Computed values

Q: What does r2SCAN+rVV10 give for InSn2SbSe5 in Cmc21?
A: The hole density of states mass is 2.1 m_e, the effective density of valence states at 300 K is 7.9e+19 per cm³ and the distance to the next valence band is 0.06 eV.

Q: What does r2SCAN with spin–orbit coupling give for Th2N2S in P-3m1?
A: The undoped Seebeck coefficient (a, 900 K) is 65 μV/K and the undoped Seebeck coefficient (c, 900 K) is -998 μV/K.

Q: What does r2SCAN meta-GGA give for ZnHfN2 in I41/amd?
A: The formation energy is -1.1 eV per atom.

Q: What does r2SCAN0 give for ordered BaZr0.875Ti0.125O3 in Pm-3m?
A: The density is 6.26 g/cm³ and the energy above competing phases is 6 meV/atom.

Q: What does HSE06 hybrid DFT give for MnW2Co3Pt3Ni3 in P-1?
A: The calculated band gap is 0.0 eV.

Task: estimate the PBEsol, with independent particles result for NaLaAl4Si4 in P-3m1 (gap: HSE06, wavelength: 365, period: 100, width: 30, height: 150).
Answer: film's refractive index n at 365 nm 3.56 and film's extinction coefficient k at 365 nm 3.55

Q: What does MACE-MPA-0 (machine-learned potential) give for ZnSnPAs in R3m?
A: The lowest optical phonon at the zone centre (negative if imaginary) is 58.93 cm⁻¹.

Task: estimate the r2SCAN+U result for NiRhBO5 in P-1.
Answer: field gradient Vzz (Ni) 9.56 ×10²¹ V/m², field gradient's asymmetry (Ni) 0.53, quadrupole coupling size (Ni) 37.4 MHz, highest NQR line (Ni) 19.6 MHz, field gradient Vzz (B) -0.19 ×10²¹ V/m² and field gradient's asymmetry (B) 0.69

Task: estimate the r2SCAN with HSE06 band edges result for Mg substituting for Y in CaY2S4 in Pnma (site 4c at 0.39 0.25 0.92) (remark: further charges may be stable).
Answer: emission width at 300 K (electron capture at charge 0) 0.51 eV

Q: What does r2SCAN with spin-orbit coupling give for CsYCdSe3 in Cmcm (on the r2SCAN+rVV10 structure)?
A: The calculated band gap is 2.6 eV.
When it is measured, the optical gap is 2.54 eV (for light along the 11.1 Å axis, at an unstated temperature, by optical absorption, on a single crystal).

Task: estimate the r2SCAN meta-GGA result for Ba8PtAg2 in C2/m.
Answer: calculated band gap with spin-orbit coupling 0.00 eV

Q: What does r2SCAN meta-GGA give for the (11-20) surface of V2CGe in R3m (8.8 Å film) (remark: doubtful: the cells may be in different spin or electronic states, so their differences needn't come from the stated change)?
A: The surface energy is 2.5 J/m².